We ran DFT (r2SCAN) on hexagonal Sc3RhPd2Ga3 (P-62m) and found that its energy of formation is -0.9 eV/atom. We ran DFT (r2SCAN) on tetragonal BaNi2InSn (P4/nmm) and found that its energy of formation is -0.3 eV/atom. We ran r2SCAN+rVV10 on AuPuI6 (P-1) and found that its energy of formation is -0.7 eV/atom. When MoTe2 (P21/m) is measured, the formation enthalpy is -84 kJ/mol (powder, 298.15 K, quoted from O'Hare and Hope). We ran r2SCAN+rVV10 on 3R-molybdenum ditelluride (R3m) and found that its energy of formation is -0.3 eV/atom.